DFT results

Task: estimate the HSE06 result for LiBiTe2O8 (C2/c).
Answer: computed minimum vertical gap between the valence and conduction bands 2.83 eV

Task: estimate the r2SCAN+U result for FrMgCoF6 (Imma).
Answer: principal component of the electric field gradient at the francium site -2.48 ×10²¹ V/m², Fr-site field-gradient asymmetry parameter 0.63, principal component of the electric field gradient at the magnesium site -1.50 ×10²¹ V/m², Mg-site field-gradient asymmetry parameter 0.01, modulus of the magnesium nuclear quadrupole coupling e²Qq/h 7.24 MHz and highest Mg NQR frequency 2.17 MHz

Q: What does SevenNet-0 (machine-learned potential) give for AuCa2P2Pt (P-6m2) ((001) plane strained biaxially by +1.5%)?
A: The lowest zone-centre optic mode frequency (negative when imaginary) is 28.82 1/cm.

Task: estimate the r2SCAN+rVV10 result for AsBaFZn (P4/nmm).
Answer: computed bandgap energy 0.6 eV

Task: estimate the HSE12 result for LaPb2PtSi (I4mm) (uniaxial [110] strain of +2.4%).
Answer: computed bandgap energy 0.0 eV

In experiments on MnS (Fm-3m), the formation enthalpy is -1.07 eV/atom (α, 298 K).
Task: estimate the optB88-vdW result for alpha-manganese(II) sulfide (Fm-3m).
Answer: formation enthalpy -0.6 eV per atom

Task: estimate the HSE12s result for Ba2FeTaO6 (P4/mmm) (-0.8% biaxial strain in the (001) plane) (remark: not the ground state).
Answer: total magnetic moment per atom 0.5 μB per atom

Task: estimate the HSE06 result for a pair made of interstitial N and a S-for-O substitution in m-hafnia (remark: S_O–N_i(-3) may not be converged; S_O–N_i can rearrange into a lower defect; a level of S_O–N_i may be missing).
Answer: metastable (2-/3-) level relative to the valence band maximum 3.59 eV and metastable (2-/3-) level's depth below the conduction band minimum 2.10 eV

Q: What does EV93 give for La3MnSb5 (P63/mcm)?
A: The total magnetic moment per atom is 0.4 μB per atom.

When Co (Fm-3m) is measured, the Debye temperature is 410 K (cubic). When Co (hcp, P63/mmc) is measured, the longitudinal speed of sound is 5798 m/s (polycrystal) and the transverse speed of sound is 3037 m/s (polycrystal).
Q: What does PET-OMat-S (machine-learned potential) give for Co (Fm-3m)?
A: The longitudinal sound speed in the polycrystalline material is 5.757 km s⁻¹, the transverse elastic wave velocity in the polycrystal is 3.287 km s⁻¹ and the elastic Debye temperature θD is 491.0 K.

Q: What does r2SCAN give for Sc3Zr3RhTe2 (P-62m)?
A: The avg. Bader charge (Sc) is 1.36 e, the avg. Bader charge (Zr) is 0.72 e, the avg. Bader charge (Rh) is -2.58 e and the avg. Bader charge (Te) is -1.82 e.

Q: What does r2SCAN give for BaS2SeTi (C2221)?
A: The ε2^inter(0.5 eV) is 1.0, the ε2^inter(0.75 eV) is 5.9, the ε2^inter(1 eV) is 9.5, the ε2^inter(1.25 eV) is 3.4, the ε2^inter(1.5 eV) is 2.2 and the ε2^inter(2 eV) is 6.6.

Q: What does r2SCAN+U give for Cr3NbO24P6 (R3)?
A: The calculated density is 3.13 g/cc.

Task: estimate the PBEsol+DMFT result for Au2Cr (I4/mmm) (+2.4% [001] uniaxial strain, lateral dimensions fixed).
Answer: largest local d moment surviving at long times in the paramagnet 4.315 Bohr magnetons and highest instantaneous on-site magnetic moment of the d electrons 4.404 Bohr magnetons

Task: estimate the r2SCAN result for In2Pd4Sr (I4/mcm).
Answer: principal component of the electric field gradient at the strontium site 9.88 ×10²¹ V/m², Sr-site field-gradient asymmetry parameter 0.00, modulus of the strontium nuclear quadrupole coupling e²Qq/h 72.8 MHz, highest Sr NQR frequency 12.1 MHz, principal component of the electric field gradient at the palladium site 6.38 ×10²¹ V/m² and Pd-site field-gradient asymmetry parameter 0.48

Task: estimate the EAM (force field) result for Ag2CuMo2 (I4mm) (at 8 gigapascals) (remark: doubtful: it relaxed to a cell whose proportions differ from the given one's by over 8%).
Answer: V/N 15 Å³ per atom

Task: estimate the r2SCAN+rVV10 result for BiMo2O7 (Pnma).
Answer: total magnetic moment per atom 0.0 μB per atom

As measured, Os (P63/mmc) has a bulk modulus of 426 GPa.
Task: estimate the PET-MAD, Reuss's bound at 300 K, on a structure that the potential relaxed and DFT didn't result for Os (P63/mmc).
Answer: K0 341 GPa

Q: What does r2SCAN+U shifted to the HSE06 gap give for Cu3Mo4O12 (R-3)?
A: The refractive index at 589 nm (E ⊥ c) is 2.37 and the index of refraction along c at a wavelength of 589 nm is 2.10.

Task: estimate the HSE06 result for Zr2ZnAl (Pmmm).
Answer: formation enthalpy -0.4 eV per atom

Task: estimate the r2SCAN result for Zr2NiZn16 (R3m).
Answer: ħω_p 3.65 eV, RMS Fermi velocity 5.05 ×10⁵ m/s, ρλ 19.8 ×10⁻¹⁶ Ω m², smallest principal plasma frequency 3.63 eV, largest principal plasma frequency 3.65 eV and ρ0λ along the best axis 19.3 ×10⁻¹⁶ Ω m²

Q: What does the RPA on formation and cohesion (on r2SCAN's orbitals) give for Zr4TiN5 (I4/m) (remark: from hcp Zr and hcp Ti)?
A: The random-phase-approximation (RPA) formation energy is -1.80 eV per atom.

Task: estimate the r2SCAN result for NaI3O8 (P-4) (remark: without LO-TO splitting).
Answer: highest-frequency Γ mode without LO–TO splitting 828 1/cm

Q: What does r2SCAN+rVV10 give for I41/amd MoB(001) on I4/mmm PbF4(001) (remark: this method failed a lab check: work of separation)?
A: The ideal work of separation (W_sep) is 1.82 J/m2.

As measured, GeP (C2/m) has a band gap of 0.9 eV.
Task: estimate the HSE06 result for germanium phosphide (R3m).
Answer: computed minimum vertical gap between the valence and conduction bands 1.73 eV, computed Eg (with SOC) 0.43 eV and computed smallest same-k valence-to-conduction gap with SOC 1.73 eV

Q: What does r2SCAN+U give for Br6CeCsLi2 (R-3)?
A: The formation energy relative to the convex hull is 32 meV per atom and the calculated density is 3.33 g/cc.

Q: What does r2SCAN give for CaCu2Mg2Sn2 (R-3m)?
A: The V/N is 21 Å³ per atom.

Task: estimate the HSE06 result for Y4SiS3 (I4/mmm).
Answer: computed bandgap energy 0.0 eV

Task: estimate the r2SCAN result for NbPSe (Immm).
Answer: Fermi-level density of states 0.35 per eV per atom

Task: estimate the r2SCAN result for CaH6RuSr (F-43m).
Answer: average high-frequency dielectric constant 4.157, zero-frequency electronic refractive index (directional average) 2.039 and linear birefringence (e-ray index minus o-ray index) 0.000

Q: What does an estimate of Ce³⁺'s light (PBEsol ΔSCF and a learned potential's force constants) give for B3LiN6Sr4 (Im-3m)?
A: The estimated ΔE_Stokes(Ce³⁺) is 0.26 eV and the estimated spectral width of each of the two luminescence bands of trivalent cerium at room temperature is 214 meV.

Task: estimate the r2SCAN result for the (20-21) HgInMg surface (P-62m).
Answer: surface energy 0.5 J/m2